| formula | space group | system | functional | aggregate compressional wave velocity V_P [km s⁻¹] | polycrystalline transverse sound velocity [km s⁻¹] | elastic-constant Debye temperature T_D [K] | experiment |
|---|---|---|---|---|---|---|---|
| zinc-blende Sn₀.₅Ge₀.₅ | - | (001) in-plane biaxial strain of +1.6% | DFT-PBEsol | 4.030 | 2.340 | 251.7 | - |
| B1 strontium oxide | - | - | DFT-PBE | 5.707 | 3.378 | 428.0 | longitudinal speed of sound = 5.77 km/s (rock salt, polycrystal), transverse speed of sound = 3.435 km/s (rock salt, single crystal, 298 K, Hill average from single-crystal constants, ultrasonic pulse), Debye temperature = 438.1 K (rock salt, 298 K, from elastic constants, Hill average of single-crystal elastic constants, ultrasonic pulse) |
| face-centered cubic zirconium | - | - | DFT-PBE | 4.538 | 2.248 | 263.4 | Zr (P63/mmc): transverse speed of sound = 2.25 km/s (polycrystal, 293 K); Zr (hexagonal): Debye temperature = 290 K (approximate); Zr (hexagonal, P63/mmc): longitudinal speed of sound = 4650 m/s (298 K) |
| MgCu2 | Fd-3m | - | PET-OMAD-S (machine-learned potential) | 5.046 | 2.707 | 374.4 | Debye temperature = 332 K (C15) |
| Heusler ScPd₂In | - | - | PET-OMAD-S (machine-learned potential) | 4.398 | 2.039 | 265.8 | - |
| zinc-blende indium arsenide | F-43m | P = 1.5 GPa | DFT-PBEsol | 4.146 | 2.150 | 237.4 | InAs (F-43m) at ambient pressure: longitudinal speed of sound = 4.28 km/s, transverse speed of sound = 2.35 km/s, Debye temperature = 249 K (bulk value) |
| cubic ordered Si₀.₁₂₅Ge₀.₈₇₅ | P-43m | - | DFT-PBEsol | 5.287 | 3.198 | 373.4 | - |
| antifluorite rubidium sulfide | Fm-3m | (001) in-plane biaxial strain of -0.8% | DFT-PBEsol | 3.139 | 1.632 | 163.4 | - |
| C15 LaRh₂ | Fd-3m | in the unit cell of LaPt₂ | DFT-r2SCAN | 4.006 | 1.928 | 238.0 | - |
| alpha-MgH2 | P42/mnm | +6.75% shear strain between [001] and [100] | DFT-PBEsol | 8.033 | 4.683 | 717.6 | - |
| cubic sodium sulfide | - | (001) in-plane biaxial strain of -1% | DFT-PBEsol | 5.430 | 3.122 | 365.5 | - |
| perovskite potassium zinc fluoride | - | - | DFT-PBEsol | 5.678 | 3.022 | 423.6 | longitudinal speed of sound = 5.733 km/s (perovskite, 295 K, Hill average of measured single-crystal constants, ultrasonic pulse), transverse speed of sound = 3.121 km/s (perovskite, 295 K, Hill average of measured single-crystal constants, ultrasonic pulse), Debye temperature = 437 K (from elastic constants, quoted as experimental) |